DFT results

DFT-r2SCAN run on GaAl2As3 (C222) finished: calculated direct band gap = 1.769 eV
DFT-HSE06 run on CsKPdO2 (C2/m) finished: calculated direct band gap = 3.335 eV
DD-r2SCANH run on cubic perovskite potassium metaniobate, under 4 GPa pressure finished: calculated direct band gap = 4.063 eV
GW (G0W0 from PBE) run on cubic sodium tetraselenoantimonate finished: calculated direct band gap = 2.037 eV
DFT-HSE06 run on AuCu2SbS4 (I-42m), +1% strain applied along the [001] axis (remark: doubtful) finished: calculated direct band gap = 0.536 eV
DFT-HSE06 run on Mg2CuScSe4 (I-4), under 6 GPa pressure finished: calculated direct band gap = 3.348 eV, directional harmonic mean hole mass ⟨1/m_h*⟩⁻¹ = 1.465 m_e
RS-DDH+SOC run on magnesium hexafluorogermanate (MgGeF6) (Fm-3m) finished: calculated direct band gap = 12.16 eV
DFT-HSE06 run on barium pyroarsenate (Ba2As2O7) (C2/m) finished: calculated direct band gap = 5.630 eV
HISS run on Ga3AsSb2 (P6_3mc), lattice fixed to that of Al3AsSb2 finished: calculated direct band gap = 0.271 eV
DFT-HSE06 run on stannite-type copper zinc tin sulphide, +3% [100] uniaxial strain, lateral dimensions fixed finished: calculated direct band gap = 1.034 eV
DFT-PBEsol run on Ag2WS4 (I-42m), +3% uniaxial strain along [100], other dimensions held finished: calculated direct band gap = 1.623 eV
HSEsol run on K3In2Br5 (I4/mmm) finished: calculated direct band gap = 2.310 eV
GW (G0W0 from r2SCAN) run on In3AlP4 (R3m), on the lattice of In3AlAs4 finished: calculated direct band gap = 1.177 eV; vs lab value: In3AlP4 (alloy, P63mc): band gap = 2.05 eV (nanostructure, 300 K, cathodoluminescence)
DFT-r2SCAN run on In3Al2P4As(100) (C2), 18.2 Å thick film finished: calculated direct band gap = 1.053 eV
PBE0 run on In3Ga2Al2As7 (R3m), lattice fixed to that of In3Ga2Al2P7 finished: calculated direct band gap = 1.967 eV
DFT-r2SCAN run on CdCN2 (R-3m), +3% biaxial strain in the (11-20) plane finished: calculated direct band gap = 2.600 eV
DFT (LDA) run on MgCdZn2S4 (R3m) finished: calculated direct band gap = 1.589 eV
DFT-PBEsol run on In5AlP6 (Pm), (010) biaxial strain, ε = +2.25% finished: calculated direct band gap = 0.534 eV
DFT-HSE06 run on YGe2TaO8 (I-4m2) finished: calculated direct band gap = 5.609 eV, directional harmonic mean hole mass ⟨1/m_h*⟩⁻¹ = 2.588 m_e
DFT-HSE06 run on Pb3SnSe3Te (R3m), (0001) biaxial strain, ε = -3% (remark: doubtful: the gap is so narrow that the bands may be crossed or inverted) finished: calculated direct band gap = 0.443 eV
DFT-HSE06 run on WO3 (Pbcn), -1% biaxial strain in the (001) plane finished: calculated direct band gap = 2.821 eV; vs lab value: unstrained WO3 (P21/c): smallest direct gap = 3.5 eV (direct optical gap, photoelectrochemical)
LAK run on Al2SSe2 (Cm) finished: calculated direct band gap = 2.097 eV
evGW0@r2SCAN run on ScGa2AlN4 (Amm2), +0.75% strain applied along the [100] axis finished: calculated direct band gap = 4.202 eV
DFT-HSE06 run on Cd2Mg3Te5 (I-4m2) finished: calculated direct band gap = 2.470 eV
DFT-HSE06 run on pyrite-type MgSe2 finished: calculated direct band gap = 2.803 eV
DFT-HSE06 run on Mg2TaN3 (C2/c) finished: calculated direct band gap = 3.420 eV
TPSS run on MgInCl3 (Pm-3m) finished: calculated direct band gap = 3.587 eV
TM run on Al6Te2Se3S (P3m1) finished: calculated direct band gap = 1.723 eV
DFT-PBEsol run on Hf3PbO8 (Immm), (001) biaxial strain, ε = -2% finished: calculated direct band gap = 1.709 eV
r2SCAN+D3(BJ) run on HfSn2S4Se2 (Cm), (001) biaxial strain, ε = -2.4% finished: calculated direct band gap = 1.202 eV
M05 run on germanium carbide (GeC) (P6_3mc), lattice fixed to that of SiC finished: calculated direct band gap = 5.986 eV
DFT-HSE06 run on GaAl3As3Sb (R3m) finished: calculated direct band gap = 1.285 eV